{"formula": "gamma-Ni₂SiO₄", "case": "-1.5% [111] uniaxial strain, lateral dimensions fixed", "xc": "HSE06", "remark": "doubtful: two programs disagree under PBEsol", "computed E_gap [eV]": 4.59}
{"formula": "YScPtAu", "sg": "P4mm", "xc": "r2SCAN", "DOS at E_F with SOC [per eV per atom]": 0.59}
{"formula": "CuC₅NH₃I₄", "sg": "P1̄", "xc": "r²SCAN+rVV10", "computed E_gap [eV]": 1.22}
{"formula": "Mg₃Ga₂Al₂ intermetallic", "sg": "Immm", "xc": "r2SCAN", "L* value": 92, "CIE a*": 0.00, "b* coordinate in CIELAB colour space": 0.00, "CIELAB chroma C*": 1}
{"formula": "MgO", "sg": "Fm-3m", "case": "Li on Mg's site next to a vacancy of Mg", "xc": "HSE06", "spin magnetic moment in the 0 charge state [μB]": 1, "spin magnetic moment in the -1 charge state [μB]": 2, "spin magnetic moment in the -2 charge state [μB]": 1, "spin magnetic moment in the -3 charge state [μB]": 0}
{"formula": "CaGeSe₂", "sg": "Pm", "xc": "r²SCAN+SOC", "remark": "The undoped crystal's own electrons and holes change the coefficient by 10 μV/K or more up to 10¹⁸ per cm³ at 900 K, and the second set's often at heavier doping and lower temperature too. Those values hang on the gap, and on giving electrons and holes the same relaxation time. r2SCAN usually makes a gap too narrow. HSE06 gives these bands a gap of 1.05 eV", "undoped electrical conductivity over relaxation time along the best-conducting direction at 600 K [×10¹⁸ per Ω m s]": 0.0012, "undoped electrical conductivity over relaxation time along the best-conducting direction at 900 K [×10¹⁸ per Ω m s]": 0.043, "undoped σ/τ along the second-best conducting axis at 600 K [×10¹⁸ per Ω m s]": 0.00093, "undoped σ/τ along the second-best conducting axis at 900 K [×10¹⁸ per Ω m s]": 0.032, "σ_3/τ (undoped, 600 K) [×10¹⁸ per Ω m s]": 0.00027, "σ_3/τ (undoped, 900 K) [×10¹⁸ per Ω m s]": 0.0091}
{"formula": "Sc5Zr5Sn6", "sg": "Amm2", "xc": "r2SCAN", "closest Sc–Sn contact distance [Å]": 2.87, "closest Zr–Sn contact distance [Å]": 2.89, "shortest Sc–Sc distance [Å]": 2.94}
{"formula": "Se₃S₂", "sg": "Cc", "xc": "r²SCAN+rVV10", "closest Se–S contact distance [Å]": 2.13}
{"formula": "zirconium vanadium phosphide ZrV₆P₄", "sg": "P6̄m2", "case": "(112̄0) surface plane, outermost layer P, subsurface 2 V", "xc": "r2SCAN", "work function Φ [eV]": 3.83}
{"formula": "BaSr3Bi4O12", "sg": "P1", "xc": "r²SCAN shifted to the HSE06 gap", "RI (long-wavelength limit)": 2.53, "optical permittivity ε_opt": 6.39, "refractive index at 589 nm": 4.65, "long-wavelength birefringence": 0.066, "birefringence (λ = 589 nm)": 0.626, "threshold energy for direct absorption of 1 per micrometer [eV]": 1.99}
{"formula": "melt-quenched amorphous Ge–Si–Se (50 at.% Ge, 8 at.% Si and 42 at.% Se)", "xc": "r²SCAN+rVV10", "remark": "a learned potential made the glass; this method failed its lab check; its conductivities tend to be low", "Allen-Feldman thermal conductivity at 100 K [W/m·K]": 0.194, "Allen-Feldman thermal conductivity at 150 K [W/m·K]": 0.211, "Allen-Feldman thermal conductivity at 200 K [W/m·K]": 0.218, "Allen-Feldman thermal conductivity at 250 K [W/m·K]": 0.222, "Allen-Feldman thermal conductivity at 400 K [W/m·K]": 0.226, "Allen-Feldman thermal conductivity at 500 K [W/m·K]": 0.227}
{"formula": "rubidium lanthanum cerium selenide Rb₄La₃CeSe₈", "sg": "R3̄m", "xc": "r²SCAN+rVV10", "√⟨u_c²⟩ of Rb at 298 K [Å]": 0.119, "square root of the mean-square displacement (MSD) of Rb along an axis normal to c at 298 K [Å]": 0.140, "√⟨u_c²⟩ of La at 298 K [Å]": 0.109, "square root of the mean-square displacement (MSD) of La along an axis normal to c at 298 K [Å]": 0.090, "√⟨u_c²⟩ of Ce at 298 K [Å]": 0.108, "square root of the mean-square displacement (MSD) of Ce along an axis normal to c at 298 K [Å]": 0.090}
{"formula": "BaZnSbF", "sg": "P4/nmm", "xc": "r²SCAN+SOC", "remark": "The undoped crystal's own electrons and holes change the coefficient by 10 μV/K or more up to 10²⁰ per cm³ at 300 K, up to 10²⁰ at 600 K and up to 10²¹ at 900 K, and the second set's often at heavier doping and lower temperature too. Those values, of which some even have their sign reversed, hang on the overlap, and on giving electrons and holes the same relaxation time. r2SCAN can close a real gap", "electrical conductivity per relaxation time σ/τ of the undoped material at room temperature [×10¹⁸ per Ω m s]": 19, "electrical conductivity per relaxation time σ/τ of the undoped material at 600 K [×10¹⁸ per Ω m s]": 24, "electrical conductivity per relaxation time σ/τ of the undoped material at 900 K [×10¹⁸ per Ω m s]": 28}
{"formula": "Ca(SCN)₂", "sg": "C2/c", "case": "fluorine atom occupying a sulfur lattice site (FS)", "xc": "HSE06", "E(-/+) - E_VBM [eV]": 1.00, "E_CBM - E(-/+) [eV]": 3.59}
{"formula": "Ba(PF6)F", "sg": "P-1", "xc": "r2SCAN", "averaged Ba self-IFC [N/m]": 97, "averaged P self-IFC [N/m]": 870, "averaged F self-IFC [N/m]": 206}
{"formula": "Mn₂Fe₃Al₃ intermetallic", "sg": "Immm", "xc": "r2SCAN", "Mn 3d partial density of states at the Fermi level per eV per Mn atom": 0.55, "Fe 3d partial density of states at the Fermi level per eV per Fe atom": 0.57, "Al 3p partial density of states at the Fermi level per eV per Al atom": 0.19}
{"formula": "perovskite CuSeO3", "sg": "Pnma", "xc": "r²SCAN+U+rVV10", "atomic volume [Å³/atom]": 11.4, "measured": "CuSeO3 (P-1): volume = 13.20 Å³/atom (diffraction)"}
{"formula": "MnMoS4", "sg": "P-6m2", "xc": "r²SCAN+rVV10", "net magnetic moment μ [μB/atom]": 0.00}
{"formula": "Cs₂HgSiCl₆", "sg": "Fm3̄m", "xc": "r²SCAN+rVV10", "computed minimum vertical band gap in the presence of SOC [eV]": 2.79}
{"formula": "lithium beryllium phosphide LiBeP", "sg": "F4̄3m", "xc": "PBEsol", "remark": "without LO-TO splitting", "highest phonon wavenumber at q = 0 (without LO–TO splitting) [1/cm]": 476}
{"formula": "TiNiPtAl intermetallic", "sg": "F4̄3m", "xc": "r2SCAN", "N(E_F) [per eV per atom]": 0.79}
{"formula": "barium platinum oxide Ba₂Pt₃O₈", "sg": "R3̄m", "xc": "r2SCAN", "remark": "without LO-TO splitting", "highest phonon wavenumber at q = 0 (without LO–TO splitting) [1/cm]": 613}
{"formula": "strontium indium phosphide Sr₃In₂P₄", "sg": "Pnnm", "case": "lithium atom occupying a strontium lattice site (LiSr), 4g site at (0.29, 0.2, 0), under growth conditions most favorable to the defect", "xc": "r²SCAN+rVV10 with HSE06 band edges", "E_form (E_F at midgap) [eV]": 1.09}
{"formula": "VRh₆Sn intermetallic", "sg": "P4/mmm", "xc": "r2SCAN", "L* value": 89, "CIE a*": 0.00, "b* coordinate in CIELAB colour space": 1, "CIELAB chroma C*": 1}
{"formula": "barium cadmium tantalum oxide Ba₃CdTa₂O₉", "sg": "P3̄m1", "case": "hole carriers", "xc": "HSE06+SOC", "thermopower S with 1e+18 carriers/cm³ at 600 K [uV/K]": 821, "thermopower S with 1e+19 carriers/cm³ at 600 K [uV/K]": 623, "thermopower S with 1e+20 carriers/cm³ at 600 K [uV/K]": 426, "thermopower S with 1e+21 carriers/cm³ at 600 K [uV/K]": 233}
{"formula": "Ta2SiTe4", "sg": "P21/c", "xc": "HSE06", "computed single-layer band gap [eV]": 0.82}
{"formula": "copper platinum oxide CuPtO₂", "sg": "Pmna", "case": "600 K", "xc": "r2SCAN", "lattice heat conductivity [W/m·K]": 20, "κ_lat without phonon-isotope scattering [W/m·K]": 20, "lattice thermal conductivity at a grain size of 100 nm [W/m·K]": 11, "lattice component of thermal diffusivity [mm²/s]": 6.1, "isochoric heat capacity Cv [MJ/(m³ K)]": 3.27, "anharmonic phonon linewidth as a percentage of phonon frequency (weighted by heat capacity)": 1.5}
{"formula": "stannite CuZn2InS4", "sg": "I-42m", "case": "F on S's site, in the growth that favours it most", "xc": "r²SCAN with HSE06 band edges", "remark": "further charges may be stable", "formation energy E_f of the defect with charge +1 for a Fermi level at the top of the valence band [eV]": 0.26, "formation energy E_f of the defect with charge -1 for a Fermi level at the top of the valence band [eV]": 3.19}
{"formula": "In3AsP2", "sg": "Cc", "case": "In vacancy, site 4a at 0.01 0.41 0.01, in the growth that favours it most", "xc": "r²SCAN+rVV10 with HSE06 band edges", "E_form (E_F at midgap) [eV]": 2.43}
{"formula": "Co₈Ga intermetallic", "sg": "I4/mmm", "xc": "r2SCAN", "absorption cross section per unit volume of a small sphere in water from 400 to 700 nm [μm²/μm³]": 16, "absorption cross section per unit volume of a small sphere in water from 700 to 1350 nm [μm²/μm³]": 3.8}
{"formula": "C17H17N3Zn", "sg": "C2/c", "xc": "r²SCAN+rVV10 shifted to the HSE06 gap", "refractive index n for 589 nm light polarised at 56° to the c axis": 1.62, "index of refraction along b at a wavelength of 589 nm": 2.15, "refractive index for 589 nm light polarised at an angle of 18° to the a-axis": 2.17}
{"formula": "uranium germanide UGe₂", "sg": "Cmmm", "xc": "r2SCAN", "U-projected spin moment magnitude from a calculation with spin-orbit coupling [μB]": 2.01}